First-principles data

[r²SCAN+U] Co2AlO4 in Imma: elastic constant (C44) = 122 GPa, elastic constant (C55) = 126 GPa, elastic constant (C66) = 61.9 GPa
[r²SCAN+U] Ca2Mo3O8 in P-1: elastic constant (C44) = 34.7 GPa, elastic constant (C55) = 46.9 GPa, elastic constant (C66) = 48.6 GPa, elastic constant (C14) = -4.2 GPa, elastic constant (C15) = -1.6 GPa, elastic constant (C16) = -17.1 GPa
[r²SCAN] RhAg2Zn5 in I4/mmm: elastic constant (C11) = 166 GPa, elastic constant (C12) = 98.5 GPa, elastic constant (C13) = 112 GPa, elastic constant (C33) = 149 GPa, elastic constant (C44) = 76.1 GPa, elastic constant (C66) = 55.9 GPa
[r²SCAN] Bi(BF4)3 in P63/m: elastic constant (C11) = 31.4 GPa, elastic constant (C12) = 16.2 GPa, elastic constant (C13) = 25.0 GPa, elastic constant (C33) = 81.4 GPa, elastic constant (C44) = 22.3 GPa
[r²SCAN] Ti3VSe6 in R-3: elastic constant (C11) = 123 GPa, elastic constant (C12) = 27.1 GPa, elastic constant (C13) = 31.6 GPa, elastic constant (C33) = 90.1 GPa, elastic constant (C44) = 49.3 GPa, elastic constant (C14) = -1.5 GPa
[r²SCAN] YAl6Si18O2N30 in P1: elastic constant (C24) = -2.1 GPa, elastic constant (C25) = 11.0 GPa, elastic constant (C26) = 1.1 GPa, elastic constant (C34) = 3.4 GPa, elastic constant (C35) = -0.2 GPa, elastic constant (C36) = 1.3 GPa
[r²SCAN] LaCoRhAs2 in P4/nmm: elastic constant (C11) = 233 GPa, elastic constant (C12) = 82.8 GPa, elastic constant (C13) = 104 GPa, elastic constant (C33) = 237 GPa, elastic constant (C44) = 86.7 GPa, elastic constant (C66) = 70.9 GPa
[r²SCAN] Bi3AlMo2O12 in C2/c: elastic constant (C44) = 41.5 GPa, elastic constant (C55) = 32.3 GPa, elastic constant (C66) = 37.2 GPa, elastic constant (C15) = -16.0 GPa, elastic constant (C25) = 1.8 GPa, elastic constant (C35) = 10.5 GPa
[r²SCAN] LaRhAl3 in I4mm: elastic constant (C11) = 144 GPa, elastic constant (C12) = 47.0 GPa, elastic constant (C13) = 75.4 GPa, elastic constant (C33) = 150 GPa, elastic constant (C44) = 39.0 GPa, elastic constant (C66) = 34.5 GPa
[r²SCAN] Ti3Nb2C4 in C2/m: elastic constant (C11) = 400 GPa, elastic constant (C12) = 111 GPa, elastic constant (C13) = 141 GPa, elastic constant (C22) = 445 GPa, elastic constant (C23) = 108 GPa, elastic constant (C33) = 464 GPa
[r²SCAN+rVV10 and r²SCAN] CaMg2BiP in P3m1: elastic constant (C11) = 93.7 GPa, elastic constant (C12) = 35.2 GPa, elastic constant (C13) = 25.8 GPa, elastic constant (C33) = 84.7 GPa, elastic constant (C44) = 38.4 GPa, elastic constant (C14) = 0.8 GPa
[r²SCAN] NbMo15 in Pm-3m: elastic constant (C11) = 484 GPa, elastic constant (C12) = 158 GPa, elastic constant (C44) = 100 GPa
[r²SCAN] Ca2ZnPN in P21/m: elastic constant (C44) = 38.3 GPa, elastic constant (C55) = 36.3 GPa, elastic constant (C66) = 51.3 GPa, elastic constant (C15) = 6.8 GPa, elastic constant (C25) = 4.9 GPa, elastic constant (C35) = 8.6 GPa
[r²SCAN] ScAuGa5 in P4/mmm: elastic constant (C11) = 128 GPa, elastic constant (C12) = 46.0 GPa, elastic constant (C13) = 73.6 GPa, elastic constant (C33) = 125 GPa, elastic constant (C44) = 11.4 GPa, elastic constant (C66) = 19.5 GPa
[r²SCAN] CaAlSiN3 in P21: elastic constant (C46) = -8.7 GPa
[r²SCAN] B-type Sc2O3 in C2/m: elastic constant (C44) = 47.0 GPa, elastic constant (C55) = 89.1 GPa, elastic constant (C66) = 127 GPa, elastic constant (C15) = 2.5 GPa, elastic constant (C25) = 16.0 GPa, elastic constant (C35) = -8.1 GPa
[r²SCAN] Mg8GaAl2 in Immm: elastic constant (C44) = 25.0 GPa, elastic constant (C55) = 13.4 GPa, elastic constant (C66) = 34.1 GPa
[r²SCAN] ZrSi2 in Cmmm: elastic constant (C11) = 296 GPa, elastic constant (C12) = 70.3 GPa, elastic constant (C13) = 81.6 GPa, elastic constant (C22) = 188 GPa, elastic constant (C23) = 75.3 GPa, elastic constant (C33) = 252 GPa
[r²SCAN] Y3Al3Sn2 in Cmcm: elastic constant (C44) = 37.6 GPa, elastic constant (C55) = 61.7 GPa, elastic constant (C66) = 45.2 GPa
[r²SCAN] Co6Al19 in C2/m: elastic constant (C44) = 52.0 GPa, elastic constant (C55) = 87.8 GPa, elastic constant (C66) = 61.5 GPa, elastic constant (C15) = 11.4 GPa, elastic constant (C25) = 6.5 GPa, elastic constant (C35) = -2.0 GPa
[r²SCAN+rVV10] Tl2ZrSe3 in P21/m: elastic constant (C46) = -10.8 GPa
[r²SCAN] L12 FeNi3 in Pm-3m: elastic constant (C11) = 296 GPa, elastic constant (C12) = 167 GPa, elastic constant (C44) = 146 GPa; vs experiment: C11 246 GPa (298 K), C12 148 GPa (298 K), C44 123 GPa (rectangular parallelepiped resonance)
[r²SCAN+rVV10] La3GeI3 in I4132: elastic constant (C11) = 86.6 GPa, elastic constant (C12) = 8.8 GPa, elastic constant (C44) = 12.1 GPa
[r²SCAN+rVV10] TaWSeS3 in Pm: elastic constant (C44) = 13.2 GPa, elastic constant (C55) = 13.4 GPa, elastic constant (C66) = 78.9 GPa, elastic constant (C15) = -3.9 GPa, elastic constant (C25) = 3.1 GPa, elastic constant (C35) = -0.2 GPa
[r²SCAN+rVV10 and r²SCAN] Sr3As4 in Fdd2: elastic constant (C11) = 76.6 GPa, elastic constant (C12) = 27.7 GPa, elastic constant (C13) = 22.2 GPa, elastic constant (C22) = 79.8 GPa, elastic constant (C23) = 25.9 GPa, elastic constant (C33) = 80.3 GPa
[r²SCAN] Sr2MgIn3 in Cm: elastic constant (C44) = 30.3 GPa, elastic constant (C55) = 23.9 GPa, elastic constant (C66) = 27.3 GPa, elastic constant (C15) = -0.3 GPa, elastic constant (C25) = 5.9 GPa, elastic constant (C35) = 0.0 GPa
[r²SCAN] Nb2W3Mo2 in C2/m: elastic constant (C11) = 430 GPa, elastic constant (C12) = 167 GPa, elastic constant (C13) = 181 GPa, elastic constant (C22) = 458 GPa, elastic constant (C23) = 165 GPa, elastic constant (C33) = 443 GPa
[r²SCAN] LaPt3Sn in I4mm: elastic constant (C11) = 173 GPa, elastic constant (C12) = 101 GPa, elastic constant (C13) = 109 GPa, elastic constant (C33) = 196 GPa, elastic constant (C44) = 45.6 GPa, elastic constant (C66) = 48.0 GPa
[r²SCAN] Hf2MnZn6 in P-3m1: elastic constant (C11) = 184 GPa, elastic constant (C12) = 70.6 GPa, elastic constant (C13) = 88.9 GPa, elastic constant (C33) = 141 GPa, elastic constant (C44) = 50.7 GPa, elastic constant (C14) = 21.8 GPa
[r²SCAN] YMg2Ga6 in P6/mmm: elastic constant (C11) = 112 GPa, elastic constant (C12) = 50.5 GPa, elastic constant (C13) = 56.9 GPa, elastic constant (C33) = 56.9 GPa, elastic constant (C44) = 34.0 GPa
[r²SCAN+U] MgV5O12 in P1: elastic constant (C44) = 57.3 GPa, elastic constant (C55) = 64.3 GPa, elastic constant (C66) = 78.6 GPa, elastic constant (C14) = -8.6 GPa, elastic constant (C15) = 3.7 GPa, elastic constant (C16) = 1.0 GPa
[r²SCAN] Sr3AgAl4 in Pmmn: elastic constant (C11) = 70.9 GPa, elastic constant (C12) = 23.7 GPa, elastic constant (C13) = 31.0 GPa, elastic constant (C22) = 52.8 GPa, elastic constant (C23) = 15.6 GPa, elastic constant (C33) = 79.5 GPa